r2SCAN gives trigonal TaTi<sub>2</sub>C<sub>3</sub> (No. 164) a density of states within about 0.2 eV of the Fermi level of 0.241 states/eV per atom, a Drude plasma energy (mean over directions) of 5.403 eV, a Drude plasma energy (in the basal plane) of 5.323 eV, a Drude plasma energy (along c) of 5.560 eV, a resistivity times mean free path, ρλ (mean over directions) of 12.01 10⁻¹⁶ Ω m² and a resistivity times mean free path, ρλ (in the basal plane) of 12.39 10⁻¹⁶ Ω m².

EAM (force field) predicts that TaNi2 (I4/mmm) (+2% uniaxial strain along [110]) (remark: doubtful: it relaxed to a cell whose proportions differ from the given one's by over 8%) has a volume of 12.8 Å³ per atom. Experiment gives unstrained TaNi2 (I4/mmm) a volume of 13.23 Å³/atom (diffraction).

r2SCAN predicts that MgPd6SnB (P42/mmc) has a theoretical band gap of 0.00 eV.

optB86b-vdW gives baddeleyite-type NbON (P21/c) a magnetic moment of 0.00 μB per atom.

r2SCAN+rVV10 gives O'3-sodium nickel dioxide a density of 4.89 g/cm³, an energy above competing phases of -37 meV/atom and a cohesive energy of 4.38 eV/atom. Experimentally, it has a density of 4.72 g/cm³ (monoclinic low-temperature form).

PBEsol gives rutile osmium(IV) oxide (at 10 GPa) a density of states within about 0.2 eV of the Fermi level of 0.440 states/eV per atom, a Drude plasma energy (mean over directions) of 3.568 eV, a Drude plasma energy (in the basal plane) of 3.618 eV, a Drude plasma energy (along c) of 3.464 eV, a resistivity times mean free path, ρλ (mean over directions) of 14.93 10⁻¹⁶ Ω m² and a resistivity times mean free path, ρλ (in the basal plane) of 14.51 10⁻¹⁶ Ω m².

r2SCAN gives orthorhombic Tl<sub>5</sub>Pd<sub>2</sub>F<sub>13</sub> (No. 65) a volume of 15.6 Å³ per atom.

PBEsol gives Sc2Au (Pnma) a magnetic moment of 0.00 μB per atom.

r2SCAN+D3(BJ) gives a sheet of In3GaTe4 (Pm) (2 layers) a hole mass (harmonic mean over directions) of 1.802 m_e.

G0W0 from r2SCAN (with r2SCAN's spin-orbit coupling added) predicts that SrHgGeSe4 (Ama2) has a theoretical least direct gap by G0W0 with spin-orbit coupling of 2.30 eV and a theoretical excess of the least direct gap over the band gap by G0W0 with spin-orbit coupling of 0.00 eV.

r2SCAN gives orthorhombic AcTaO<sub>4</sub> (No. 36) a density of 9.18 g/cm³, an energy above competing phases of -86 meV/atom and a cohesive energy of 7.34 eV/atom.

r2SCAN gives hexagonal Hf<sub>5</sub>GaSn<sub>3</sub> (No. 193) a density of 11.77 g/cm³, an energy above competing phases of -57 meV/atom, a cohesive energy of 5.47 eV/atom and a states at Fermi level of 0.53 per eV per atom.